When FeNi (space group C2/m) is calculated with DFT-r2SCAN, the volume is 11.2 Å³/atom. Experiment gives FeNi (P4/mmm) a volume of 11.49 Å³/atom (diffraction).

When C$_{8}$H$_{24}$AsGaSi$_{2}$ (space group P$\bar{1}$) is calculated with r²SCAN+rVV10, the energy above the ground-state hull is 69 meV atom⁻¹, the E$_{coh}$ is 3.91 eV per atom and the theoretical density is 1.50 g/cm³.

When Li$_{2}$Ni$_{3}$F$_{8}$ (space group C2/m) is calculated with r²SCAN+U, the absolute difference between majority- and minority-spin VBM energies is 0.11 eV and the opposite-spin conduction band edge above the CBM is 0.70 eV.

When Cd-site Ni ($\mathrm{Ni_{Cd}}$) in zinc-blende CdSe (in the growth regime where the defect forms most readily) is calculated with r²SCAN+rVV10 with HSE06 band edges, the defect formation energy with E$_{F}$ halfway between the VBM and CBM is 0.66 eV.

When Nb7VC8 (space group Fm-3m) is calculated with DFT-r2SCAN, the B$_{0}$ is 299 GPa.

We ran DFT-r2SCAN on TlCdBiCl6 (space group P312) and found that its ε(0) is 11.1.

We ran r²SCAN+U on NiCr$_{2}$O$_{4}$ (space group Ima2) and found that its electron occupation of the 3d subshell per nickel atom is 8.1, its occupied Ni 3d band center relative to the valence band maximum is -3.69 eV, its electron occupation of the 3d subshell per chromium atom is 4.1, its occupied Cr 3d band center relative to the valence band maximum is -2.32 eV, its electron occupation of the 2p subshell per oxygen atom is 5.1 and its occupied O 2p band center relative to the valence band maximum is -3.92 eV.

When Se_Si at the TiSi(010)/Si(110) interface (1.59 × 10¹⁴ atoms per square centimeter) is calculated with DFT-HSE06 (remark: the contact is strongly strained; an idealized interface; the same calculation in r2SCAN failed its lab check), the energy difference ΔE for Si-site substitution in bulk-like Si, measured from the main interface site is 2.55 eV, the energy difference ΔE (substitutional site in the 3rd Si atomic plane minus main interfacial site) is 1.81 eV, the substitutional impurity energy in the first atomic plane of silicon, referenced to the principal interfacial site is 0.00 eV and the E$_{rel}$ (Si site, TiSi interior, main interface site = 0) is 1.84 eV.

We ran DFT-PBEsol on HfTe (space group I4$_{1}$md) ([110]–[001] shear strain: +2.25%) and found that its E$_{strain}$ is 1.775 meV atom⁻¹ and its shearing stress (τ) is 1.147 GPa.

When Rh$_{2}$CoGa (space group P4/mmm) is calculated with DFT-r2SCAN, the magnetization is 0.70 T and the spin polarization P at the Fermi energy is -72 %.

We ran DFT-r2SCAN on Fe2Co2Rh (space group R-3m) and found that its G is 104 GPa and its elastic modulus (E) is 266 GPa.

When YHfPd$_{6}$ (space group P4/mmm) is calculated with DFT-r2SCAN, the B$_{0}$ is 162 GPa.